Calculated properties

La3Cu2Ga9 intermetallic [Immm]; r²SCAN; imaginary part of the interband dielectric function at 3 eV: 16; imaginary part of the interband dielectric function at 5 eV: 8.6
strontium thorium nitride (SrThN2) [P63/mmc]; r²SCAN; hole effective mass in the ab plane: 0.79 mₑ; m_h* (∥ c): 1.1 mₑ
L12 Rh3Sc, (311) slab, 4.7 Å film; HISS; N(E) within ~0.2 eV of E_F: 0.701 states/eV per atom
vanadium carbide (V3C2) [R-3c]; r²SCAN; hyperbolic bandwidth: 0.00 eV; average imaginary part of the interband relative permittivity (800–2500 nm): 44
Cs2PuI4Br2 [C2/m]; HSE06; calculated E_g^dir: 1.54 eV
rubidium lanthanum vanadium oxide (Rb3LaV2O8) [P21/m]; r²SCAN; convex hull distance ΔE_hull: 0.0 meV/atom; E_coh per atom: 5.53 eV/atom; crystal density: 4.31 g/cc
Zr6ZnIn5 intermetallic [Cmmm]; r²SCAN; maximum ρλ over the transport axes: 21.4 ×10⁻¹⁶ Ω m²
Ge2BiO3 [C2/m]; rev-vdW-DF2; ΔE_f: -1.15 eV/atom
chromium oxide (Cr2O3) [R-3c]; vdW-DF-cx; polycrystalline shear modulus G: 97.7 GPa; isotropic Young's modulus: 255 GPa; Poisson's ratio (polycrystalline average): 0.304; C11: 307 GPa; C12: 136 GPa; C13: 185 GPa [experiment: shear modulus 123.2 GPa (α-Al2O3 type (trigonal), single crystal, 293 K, Hill average, ultrasonic pulse), Young's modulus 283 GPa (bulk oxide), Poisson's ratio 0.266 (isotropic average of measured elastic constants), C11 374 GPa (single crystal), C12 148 GPa (single crystal), C13 175 GPa (eskolaite, 298 K)]
Au14ZnSn intermetallic [P4/mmm]; r²SCAN; imaginary part of the interband dielectric function at 0.5 eV: 121; imaginary part of the interband dielectric function at 0.75 eV: 43; imaginary part of the interband dielectric function at 1 eV: 21; imaginary part of the interband dielectric function at 1.25 eV: 12; imaginary part of the interband dielectric function at 1.5 eV: 7.1; imaginary part of the interband dielectric function at 2 eV: 6.6
BaS [Pm-3m], (211) surface, ending in half a plane of BaS over BaS, from the bulk band edges; r2SCAN+rVV10; surface ionization energy: 4.15 eV [experiment: BaS (cubic, Fm-3m): surface ionisation energy 4.9 eV (298 K, photoelectric threshold)]
Ge3Mn2O8 [C2/m]; r2SCAN+U; average QTAIM charge of Mn: 1.58 e; average QTAIM charge of Ge: 2.51 e; average QTAIM charge of O: -1.34 e
a-Sr0.7Zr0.3O1.3 on top of GaN; r2SCAN with hybrid band edges (remark: a learned potential made the glass; this method failed a lab check: barrier for electrons); electron tunneling barrier: 1.83 eV
HfPdAu2 intermetallic [Pmmn]; r²SCAN; reflectance at a wavelength of 450 nm: 47 %; reflectance at a wavelength of 550 nm: 45 %; reflectance at a wavelength of 633 nm: 46 %; reflectance at a wavelength of 650 nm: 46 %
lanthanum cobalt palladium carbide (La2CoPdC) [P4/mmm]; r²SCAN; cell volume per atom: 20.6 Å^3/atom
thallium silver tin fluoride (TlAgSnF6) [P312]; r²SCAN (remark: has imaginary modes; without LO-TO splitting); highest-frequency Γ mode without LO–TO splitting: 551 cm⁻¹